Simulation summary

AlCuIn₄Se₈ [P4̄2m], at 300 kelvin; r²SCAN+rVV10; median phonon mean free path for heat conduction: 59 nm; median group velocity of heat-carrying phonons: 1.7 km s⁻¹; median phonon scattering time for heat-carrying modes: 34 ps
Fe₃NiSb₁₂ [R3̄]; r²SCAN; maximum ρλ over the transport axes: 277 ×10⁻¹⁶ Ω m²; degree of transport spin polarisation: 7 %
rock-salt SrTe [Fm-3m]; PBE; computed Eg: 1.8 eV; vs measured: smallest direct gap 3.6 eV (optical spectroscopy)
S₄Sc₂Sr [Pnma], holes; r²SCAN + SOC; maximum PF/τ at 300 K with a Seebeck coefficient of at least 100 μV/K in magnitude: 5.0 ×10¹⁰ W/(m K² s)
Ga₂Sn₂Zr₅ [Cmce]; r²SCAN; maximum ρλ over the transport axes: 55.1 ×10⁻¹⁶ Ω m²
S₂Se [C2]; r²SCAN + SOC; intrinsic Seebeck coefficient at 900 K with DOS scattering: 364 μV/K
AlAs₄K₂Li₂Nb [C222]; r²SCAN; K0: 30 GPa
Sc₄Si₃ [I4̄3d]; r²SCAN (remark: metallic, and in good metals electrons carry most of the heat); K/G: 1.58; speed of sound (longitudinal): 7.18 km s⁻¹; sound velocity vT (shear mode): 4.21 km s⁻¹; Debye-averaged speed of sound: 4.67 km s⁻¹; θ_Debye: 515 K; minimum lattice thermal conductivity: 1.2 W/(m K)
AuCuInRh [Pmmm]; r²SCAN; G-modulus: 62.8 GPa; Young's modulus of elasticity: 167 GPa; Poisson's ratio: 0.33; calculated density: 12.7 g/cm3; modulus of hydrostatic compression: 161 GPa; universal anisotropy index A^U: 0.56
F₆SrZn₂ [P3̄1m]; HSE06; computed Eg: 7.1 eV
SrS(100)/RbN₃(001) stack; r²SCAN+rVV10 with HSE06 band edges; barrier height for holes going from SrS to RbN₃: 1.83 eV; barrier height for electrons going from RbN₃ to SrS: -0.315 eV
Cr3IrB3 [Cmcm]; r²SCAN; magnetic moment: 0.0 Bohr magnetons per atom
Co₈MoZr₃ [R3m]; r²SCAN; relative change in magnetic moment per unit volumetric strain, (dM/M)/(dV/V): 1.75; modulus of hydrostatic compression: 170 GPa
Hf₂N₅Sc₄ [C2/m]; r²SCAN; K0: 195 GPa
Br₄CaFr₂ [I4/mmm]; HSE06; computed Eg: 5.3 eV
Pd2Ag3Au [P-3m1]; r²SCAN; D(EF) with spin-orbit interaction: 0.38 per eV per atom